formula; symmetry; case; theory; remark; calculated band gap Eg [eV]; measured
potassium magnesium hydride K₃Mg₂H₇; I4/mmm, tetragonal; -; HSE06; -; 4.52; -
Pt-Nb-W compound Pt₄NbW₃; I4/mmm, tetragonal; -; HSE06; -; 0.00; -
lutetium tungsten oxide Lu₂W₃O₁₂; C2/c, monoclinic; -; r2SCANh; -; 5.04; -
BaTaNbO6; Cm; -; HSE06; -; 5.17; -
sodium lutetium oxide NaLuO₂; I4₁/amd, tetragonal; -; r2SCANh; -; 5.55; -
C8H22N2O20; P-1; -; DSH; -; 7.88; optical gap 4.01 eV
strontium platinum zinc germanide Sr₂Pt₃ZnGe₄; P-4m2, tetragonal; -; HSE06; -; 0.00; -
Cr1 O6 Se1 Tl1; P312, trigonal; -; HSE06; -; 1.04; -
HfNb2Mo; P4/mmm; -; rMS-RPBEl; -; 0.00; -
rhombohedral LaFeO₃; -; -2% [0001] uniaxial strain; HSE06; doubtful; 1.80; -
copper tin sulfide Cu₃Sn₂S₂; R-3m, rhombohedral; -; HSE06; -; 0.00; -
Ti-Cd compound Ti₂Cd; I4/mmm, tetragonal; -; r2SCAN; -; 0.00; -
As2 Ge1 Hf3 Ru3; P-62m, hexagonal; -; r2SCAN; -; 0.00; -
rhodium aluminum sulfide RhAl₃S₆; R-3, rhombohedral; +1.6% [0001] uniaxial strain; DD-RSH-CAM; -; 2.12; -
silver magnesium indium fluoride AgMgInF₆; P4₂nm, tetragonal; -; GW (G0W0 from r2SCAN); -; 5.29; -
Ga1 La1 O6 Sn1 Sr1; Pc, monoclinic; -; HSE06; -; 4.42; -
Na4NbO5; P-1; -; HSE06; -; 2.38; -
C₂₄H₂₁F₂NO₃; P1, triclinic; -; HSE06; -; 4.50; -
Be1 Br2 Cl2 Cu2; Fmm2, orthorhombic; -; DSH; -; 5.75; -
ordered Ta₀.₅Nb₀.₅C; P-6, hexagonal; -; HISS; -; 0.00; -
Ag3NbO4; C2/c; -; r2SCAN; -; 1.25; -
Ba2MgMoO6; Fm-3m; -; HSE06; -; 3.57; band gap 2.7 eV (powder, diffuse reflectance)
sodium actinium plutonium selenide Na₂AcPuSe₄; P2/m, monoclinic; -; HSE06; -; 2.17; -
Hg3 I2 S2; Imma, orthorhombic; -; HSE06; -; 2.42; band gap 2.25 eV (powder, 298 K, UV-vis diffuse reflectance)